Simulation summary

B27 YCu was studied in r²SCAN, where its atomic volume equals 21.5 Å³ per atom.
Within r²SCAN, the lithium scandium telluride LiScTe2 [P-3m1] is found to have a calculated density of 4.90 g/cm3, a decomposition energy (negative if stable) of -45 meV atom⁻¹ and a crystal binding energy relative to isolated atoms of 3.93 eV per atom.
As measured, GaP (zincblende, F-43m) at ambient pressure has an electron mass of 0.35 m_e (X minimum). zinc-blende GaP [F-43m] (at 1 GPa) was studied in r²SCAN, where its m_e* equals 0.30 m0.
AgBaTeF [P4/nmm] was studied in r²SCAN+rVV10, where its enthalpy of formation equals -2.21 eV per atom.
the yttrium nickel antimonide YNiSb [F-43m] (+1.2% (001) biaxial strain) was studied in GGA-PBEsol, where its E(ε) − E(0) equals 4.031 meV atom⁻¹ and its direction-averaged in-plane stress σ_ip (positive for tension) equals 2.655 GPa.
Within r²SCAN, LuBi2O4Br [P4/mmm] is found to have an optical permittivity ε_opt of 5.45.
Within DFT-LDA, cubic LiI is found to have a directional harmonic mean hole mass ⟨1/m_h*⟩⁻¹ of 0.705 m0.
Within r²SCAN+rVV10, the thallium mercury bromide Tl2HgBr4 [Fd-3m] is found to have a calculated density of 5.91 g/cm3, a decomposition energy (negative if stable) of 89 meV atom⁻¹ and a crystal binding energy relative to isolated atoms of 2.33 eV per atom.
As measured, YVO4 (I41/amd) has an optical gap of 3.7 eV (powder, 295 K, inflection point of the photoluminescence excitation edge). wakefieldite (YVO4) was studied in GGA-PBE, where its calculated band gap equals 2.89 eV.
La3MgBi5 [P63/mcm] was studied in PBEsol, Reuss's bound at 300 K, where its B_R (300 K, PBEsol) equals 52.3 GPa.
CmB12 [Fm-3m] was studied in r²SCAN, where its calculated band gap equals 0.00 eV.
In the lab, La2O2S (P-3m1) at ambient pressure shows a volume of 19.70 Å³/atom (diffraction). hexagonal La2O2S [P-3m1] (at 4 gigapascals) was studied in GGA-PBEsol, where its atomic volume equals 18.5 Å³ per atom.
the beryllium gallium oxide BeGa2O4 [Pm] was studied in r²SCAN, where its atomic volume equals 11.2 Å³ per atom.
the lithium strontium calcium arsenide Li4Sr3CaAs4 [P6_3mc] was studied in r²SCAN+rVV10, where its calculated band gap equals 1.46 eV.
Measurements on KBr (rock salt, Fm-3m) at ambient pressure find a band gap of 7.4 eV (mostly low-temperature values). rock salt KBr [Fm-3m] (at 6 gigapascals) was studied in HSE06@PBE, where its calculated direct band gap equals 6.313 eV.
When SrRu2O6 (P-31m) is measured, the band gap is 0.4 eV (single crystal, 10 K, Ru L3 RIXS). Within PBEsol+DMFT at 600 K, paramagnetic, the strontium ruthenium oxide SrRu2O6 [P-31m] (double counting: following, kelvin: 600) is found to have a calculated energy gap of the paramagnetic state from dynamical mean-field theory of 0.0 eV, a largest PM-state long-lived site magnetic moment along one axis calculated with DMFT of 1.5 μ_B and a largest instantaneous local magnetic moment along one axis from DMFT of 2.13 μ_B.
K3Cu3S4 [P-6m2] (wavelength: 633, thickness: 10) was studied in r²SCAN, where its lowest plasma energy ħω_p over all polarisations equals 0.16 eV, its spectral width of the transparent region above the lowest plasmon frequency equals 0.00 eV, its reflectance at 633 nm equals 17 %, its plasmonic figure of merit −ε′/ε″ at 633 nm equals 0.00, its L* colour parameter equals 43 and its a* (redness/greenness) equals 16.
Within r²SCAN, the lanthanum nickel aluminum iodide La8Ni4Al4I3 [P-6m2] (remark: the magnetic order is undecided) is found to have a net magnetic moment μ of 0.01 μB per atom.
ZrPtGe [F-43m] (-1% biaxial strain in the (111) plane) was studied in GGA-PBEsol, where its polycrystalline shear modulus in the Voigt-Reuss-Hill approximation equals 66.32 GPa, its Hill Young's modulus E_H equals 175.9 GPa, its E(ε) − E(0) equals 3.787 meV atom⁻¹, its direction-averaged in-plane stress σ_ip (positive for tension) equals -2.920 GPa and its isotropic Poisson ratio (VRH) equals 0.326.
Measurements on HgIn (R-3m) find a volume of 24.12 Å³/atom (diffraction). HgIn intermetallic [P-3m1] was studied in r²SCAN+rVV10, where its atomic volume equals 25.3 Å³ per atom.
the sodium chromium oxide Na4Cr5O10 [C2/m] was studied in r²SCAN, where its calculated density equals 4.23 g/cm3, its decomposition energy (negative if stable) equals 8 meV atom⁻¹, its crystal binding energy relative to isolated atoms equals 4.92 eV per atom and its Fermi-level density of states equals 0.21 per eV per atom.
NbMnBe intermetallic [Imma] (double counting: fixed, kelvin: 600) was studied in PBEsol+DMFT at 600 K with a fixed double counting, where its magnetic-ion contribution to the states at the poorer edge of the DMFT gap (0 if there is no gap or a wide band sets it) equals 0.0 % and its average long-lived magnetic moment of the Mn atoms from DMFT equals 0.5 μ_B.
NaLiFe2Cl6 [Pmn21] was studied in r²SCAN, where its atomic volume equals 21.3 Å³ per atom.
Within r²SCAN, Cd2SeS [Pmc2_1] is found to have an atomic volume of 27.1 Å³ per atom.
Within r²SCAN, CuAl2SiP3Se [Pmn21] is found to have an atomic volume of 19.8 Å³ per atom.
Within GGA-PBEsol, L10 PtZn (remark: without LO-TO splitting) is found to have a highest-frequency Γ mode without LO–TO splitting of 206 cm⁻¹.
Experimentally, SrS (Fm-3m) at ambient pressure has a volume of 27.27 Å³/atom (diffraction). Within GGA-PBEsol, rock-salt SrS [Fm-3m] (at 6 GPa) is found to have an atomic volume of 24.3 Å³ per atom.
the lithium aluminum chloride Li2AlCl5 [P2_1] was studied in r²SCAN+rVV10, where its net magnetic moment μ equals 0.00 μB per atom.
Within GGA-PBE, ReOsIr2 intermetallic [Cmcm] (nonmagnetic calculation) is found to have a G-modulus of 217 GPa and a Young's modulus (Y) of 547 GPa.
PdCd4 intermetallic [Im-3m] was studied in r²SCAN, where its calculated density equals 7.69 g/cm3, its crystal binding energy relative to isolated atoms equals 1.86 eV per atom and its Fermi-level density of states equals 0.26 per eV per atom.
niningerite (MgS) (+1% (001) biaxial strain) was studied in HSE06@PBE, where its calculated direct band gap equals 4.816 eV.
When unstrained InP (zinc blende, F-43m) is measured, the band gap is 1.34 eV (300 K). Within HSE06@PBE, zinc blende InP (uniaxially strained by -2.4% along [110]) is found to have a calculated direct band gap of 1.266 eV.